DFT results

1. CrGeO3(OH) [Pm]: r²SCAN+U V/N 8.5 Å³ per atom
2. CeNi2Cu2Al [Cmmm]: DFT-r2SCAN V/N 14.9 Å³ per atom
3. rocksalt rubidium iodide [#225]: PET-OMAD-S (machine-learned potential) V/N 48.5 Å³ per atom; vs experiment: volume = 49.47 Å³/atom (diffraction)
4. aluminum arsenide, (110)-plane biaxial strain: +1.5%: CHGNet 0.3.0 (machine-learned potential) V/N 23.7 Å³ per atom; vs experiment: unstrained AlAs (F-43m): volume = 22.67 Å³/atom (diffraction)
5. CaBeC2O6 [#81]: DFT-r2SCAN V/N 13.9 Å³ per atom
6. PbSbO2I [#107]: optB86b-vdW V/N 21.4 Å³ per atom
7. PbGe4S5 [#38]: vdW-DF3-opt2 V/N 22.1 Å³ per atom
8. HfLaNO2 [#51]: MACE-MPA-0+D3(BJ) (machine-learned potential) V/N 13.9 Å³ per atom
9. Cu8CaBa [#191]: DFT-r2SCAN V/N 18.7 Å³ per atom
10. CrTlCl3 [#15]: DFT-PBE V/N 27.8 Å³ per atom
11. Al2MnTe4 [#82]: r²SCAN+rVV10 V/N 31.5 Å³ per atom
12. ZnLaSbO [#129]: r²SCAN+rVV10 V/N 21.1 Å³ per atom